{"formula": "CoPt₃", "sg": "Cmmm, No. 65", "xc": "r2SCAN meta-GGA", "rigidity modulus [GPa]": 98.9, "elastic modulus (E) [GPa]": 262, "transverse contraction ratio": 0.32, "D_calc [g/cm3]": 18.4, "K [GPa]": 245, "A_U": 0.35}
{"formula": "defect chalcopyrite CdIn₂Te₄", "case": "at 3 GPa", "xc": "r2SCAN meta-GGA", "wavenumber of the lowest-lying optical phonon at the Brillouin zone centre (negative if imaginary) [cm⁻¹]": 44.97, "mean κ_lat (T = 300 K) [W m⁻¹ K⁻¹]": 2.728, "κ_L (⊥ c, 300 K) [W m⁻¹ K⁻¹]": 2.751, "κ_L,c(300 K) [W m⁻¹ K⁻¹]": 2.683, "κ_l,avg (300 K, no isotope scattering) [W m⁻¹ K⁻¹]": 2.762, "measured": "CdIn2Te4 (I-4) at ambient pressure: thermal conductivity 1.2 W/(m K) (300 K)"}
{"formula": "Y₃Rh₂Si₃", "sg": "Cmcm, No. 63", "xc": "r2SCAN meta-GGA", "rigidity modulus [GPa]": 69, "elastic modulus (E) [GPa]": 172}
{"formula": "RhInGa", "sg": "Pnma, No. 62", "xc": "r2SCAN meta-GGA", "imaginary part of the interband dielectric function at 3 eV": 14, "imaginary part of the interband dielectric function at 5 eV": 11}